DFT results

r²SCAN run on Mo₂TaN₃ (P6̄2m, no. 189) finished: enthalpy of formation = -0.7 eV/atom
PBEsol+DMFT at 600 K, paramagnetic run on Ni₂Li₃SbO₆ (C2/m, no. 12), double counting: following, kelvin: 600 finished: paramagnetic DMFT band gap = 4.3 eV, maximum single-axis long-lived local moment of the paramagnetic phase from DMFT = 1.9 Bohr magnetons, maximum root-mean-square z component of the instantaneous local moment in DMFT = 1.92 Bohr magnetons
r2SCAN+rVV10 run on MnLiN (P4/nmm, no. 129) finished: crystallographic density Dx = 4.17 g/cm³, decomposition energy (negative if stable) = 57 meV/atom, E_coh per atom = 3.87 eV/atom
LAK run on Al₂MgO₄ spinel, -1% uniaxial deformation along [001] finished: theoretical band gap Eg = 6.4 eV
r2SCAN+rVV10 run on beta-NaBH₄ (P4₂/nmc, no. 137) finished: enthalpy of formation = -0.4 eV/atom [expt.: NaBH4 (Fm-3m): formation enthalpy = -191.84 kJ/mol (single crystal, 298.15 K, solution calorimetry)]
PBEsol run on B₂AlN₃ (I4̄m2, no. 119) finished: lowest optical phonon frequency at Γ (imaginary shown as negative) = 330.0 cm-1, average lattice thermal conductivity at 300 K = 190.6 W/mK, κ_lat ⊥ c at 300 K = 220.0 W/mK, average lattice thermal conductivity of the isotopically pure crystal at 300 K = 203.7 W/mK
r²SCAN run on L12 Ir₃Ta finished: bulk modulus = 352 GPa
PBEsol+SOC run on WTiN₂ (P6̄m2, no. 187), ε_biax = +1% in the (0001) plane finished: average vF = 2.601 10⁵ m/s
PET-OMat-S (machine-learned potential) run on Cu₂O (Pn3̄m, no. 224), ε_biax = +1% in the (001) plane finished: strain energy Es = -0.233 meV/atom, mean biaxial stress (tension positive) = -0.221 GPa
PBEsol run on ZnSiN2 (P3m1), at 3 GPa finished: effective mass of electrons = 0.24 m_0
PBEsol+D3 run on KF (Fm-3m) finished: average volume per atom = 18 Å3/atom [expt.: volume = 19.11 Å³/atom (diffraction)]
PBEsol run on CsCl-type FeV, ε_biax = -1.5% in the (001) plane, all other strains zero finished: average DOS within approximately ±0.2 eV of the Fermi level = 1.356 states/eV per atom, average vF = 2.785 10⁵ m/s, spin polarization ratio near the Fermi energy = 61.60 %, largest atomic spin magnetic moment = 0.824 Bohr magnetons, strain energy Es = 8.504 meV/atom, mean biaxial stress (tension positive) = -8.033 GPa [expt.: unstrained FeV (CsCl type, ordered, Pm-3m): ordered moment = 1.14 μB (for Fe, approximate, derived from sublattice moments of 80% ordered sample)]